Calculated properties

- Sr$_4$GeN$_4$ (P2$_1$/c): r²SCAN main component V$_{zz}$ of the EFG tensor at Ge 4.21 ×10²¹ V/m², asymmetry parameter of the electric field gradient at Ge 0.58, Ge quadrupolar coupling constant C$_Q$ (absolute value) 20.0 MHz, highest Ge NQR frequency 3.24 MHz
- Nb$_5$Al$_2$Sb (I4/mcm): r²SCAN Fermi-level density of states 0.29 per eV per atom
- Ag$_2$PdF$_4$ (I4/mmm): r²SCAN B$_0$ 48 GPa
- Ba(OCN)I (Pnma), electrons as charge carriers: r2SCAN with spin–orbit coupling (S²σ/τ)_max at T = 300 K 5.6 ×10¹⁰ W/(m K² s), (S²σ/τ)_max at T = 600 K 16 ×10¹⁰ W/(m K² s), (S²σ/τ)_max at T = 900 K 25 ×10¹⁰ W/(m K² s)
- Mn$_2$WGa (Fm$\bar{3}$m): r²SCAN reflectance at 450 nm 49 %, reflectance at 550 nm 46 %, reflectance at 633 nm 47 %, reflectance at 650 nm 48 %
- Y$_2$CuC (C2/m), spin-restricted: r²SCAN E$_{form}$ -0.28 eV atom⁻¹
- Zr2GeN (P63/mmc), (21-30) surface: r²SCAN electron work function 3.27 eV
- SrCa$_3$Bi$_2$O$_2$ (Fmm2): rev-vdW-DF2 volume per atom 25.7 Å³ per atom
- Zn$_2$Sn$_2$As$_3$P (C2): r2SCAN+rVV10 G 38 GPa, E 95 GPa
- trirutile-type LiV$_2$F$_6$: r2SCAN+U magnetic moment 0.56 μ_B/atom
- SrAu2Al2 (I4/mmm): r²SCAN CIE L* 84, CIELAB a* -3, b* value 0.00, CIELAB chroma C* 3
- BeHg3S4 (Cm), neutral S vacancy (site 4 of 4), 32-atom cell: HSE06 calculated widest band gap in the vicinity of the Fermi level 2.026 eV, calculated E$_{LUMO}$ − E$_{HOMO}$ 2.026 eV
- NiAl(110) on NiSi(011) (MnP structure): r2SCAN+rVV10 interface separation energy 2.81 J/m2, W$_{adh}$ (upper limit 2 × metal surface energy) 2.81 J/m2, contact angle θ 66 deg, separation between the metal and substrate slabs 1.70 Å
- CsIO$_3$ (Pmn2$_1$): r²SCAN calculated smallest same-k valence-to-conduction gap with SOC 3.35 eV; vs experiment: CsIO3 (R3m): band gap 4.2 eV (powder)
- AuS (C2/c): r²SCAN maximum ρλ over the transport axes 92.1 ×10⁻¹⁶ Ω m²
- BiSc$_6$O$_{12}$ (R$\bar{3}$): r²SCAN dω_max/dP 7.8 cm-1/GPa, mode gamma of the highest-energy phonon 1.85, bulk modulus of elasticity 156 GPa
- Zn$_5$S$_4$Se (R3m): revPBE0 calculated energy gap 3.37 eV
- HfZrNi4Ga2 (P-6m2): r²SCAN B$_0$ 170 GPa
- Os$_2$OCl$_8$ (C2/m): r2SCAN+rVV10 b-axis electron effective mass 2.4 m_e, effective electron mass at 12° to the a direction 9.3 m_e
- Ca$_2$MgS$_3$ (P$\bar{3}$m1): r²SCAN conduction-band effective mass 0.46 m_e
- Ba3Ag2Te4 (C2/m): r2SCAN+rVV10 mean atoms-in-molecules (AIM) charge on Ag 0.11 e, mean atoms-in-molecules (AIM) charge on Ba 1.39 e, mean atoms-in-molecules (AIM) charge on Te -1.10 e
- PbTiO$_3$ (C2/c), Nb$_{\mathrm{Ti}}$ center, on the 4e position, fractional coordinates 0, 0.7, 0.25: DD-RSH-CAM ε(+1/0) − E$_v$ 3.63 eV, E$_c$ − ε(+1/0) 1.11 eV, ε(0/−1) − E$_v$ 4.65 eV, E$_c$ − ε(0/−1) 0.10 eV
- Ca$_2$ScNpN$_4$ (P2/m): r2SCAN shifted to the HSE06 gap calculated excess of the optical onset over the energy gap 0.01 eV, energy at which direct absorption first reaches 10 per micrometre 2.55 eV, absorption coefficient at 589 nm from direct transitions 5.6 per μm, limiting efficiency of a 0.5-micrometre-thick solar cell based on the direct absorption spectrum 28.6 %
- Sr$_6$V$_9$O$_2$S$_{22}$ (P$\bar{1}$): r²SCAN electron effective mass along a direction 11° from [001] 12 m_e
- LiBaYICl$_5$ (P1), at the lattice parameters of LiBaBiICl$_5$: LDA conduction-band effective mass 1.91 m_e
- α-CoV$_2$O$_6$: r2SCAN+U fractional change in magnetic moment per fractional change in volume 0.02, bulk modulus −V(∂P/∂V) 31.8 GPa
- Cu$_8$GaAl$_2$ (C2/m): r²SCAN ε$_1$ at 633 nm -9.3, ε$_2$ at 633 nm 8.5
- Rb$_4$CaPu$_3$O$_{12}$ (Im$\bar{3}$m): r2SCAN+U ΔE$_{hull}$ 0.0 meV per atom, mass density 6.78 g/cc
- a-Si$_{0.66}$B$_{0.34}$O$_{0.934}$N$_{0.597}$: r2SCAN+rVV10 (remark: a learned potential made the glass; the cells have voids) longitudinal sound velocity v$_l$ 7.31 km s⁻¹, transverse sound velocity 4.21 km s⁻¹
- YN (P6$_3$/mmc), electrons as charge carriers: r2SCAN with spin–orbit coupling thermoelectric power at 600 K and a carrier density of 1e+18 cm⁻³ -532 μV/K, thermoelectric power at 600 K and a carrier density of 1e+19 cm⁻³ -335 μV/K, thermoelectric power at 600 K and a carrier density of 1e+20 cm⁻³ -154 μV/K, thermoelectric power at 600 K and a carrier density of 1e+21 cm⁻³ -44 μV/K
- Pt$_6$Cu$_5$B (Immm): r²SCAN plasma frequency ω$_p$ 5.08 eV, rms Fermi velocity ⟨v_F²⟩^(1/2) 5.32 ×10⁵ m/s, ρ$_{0λ}$ product 11.3 ×10⁻¹⁶ Ω m², smallest intraband plasma frequency 4.65 eV, largest intraband plasma frequency 5.58 eV, electrical resistivity times electron mean free path (ρ·λ) for transport along the best axis 9.71 ×10⁻¹⁶ Ω m²
- CoSiO$_3$ (Pbca): r2SCAN+U O rms displacement from equilibrium along a, ⟨u_a²⟩^(1/2), at 298 K 0.077 Å, rms displacement u$_{rms}$ of O along [010] at T = 298 K 0.078 Å, root mean square atomic displacement (O, ∥ c, 298 K) 0.085 Å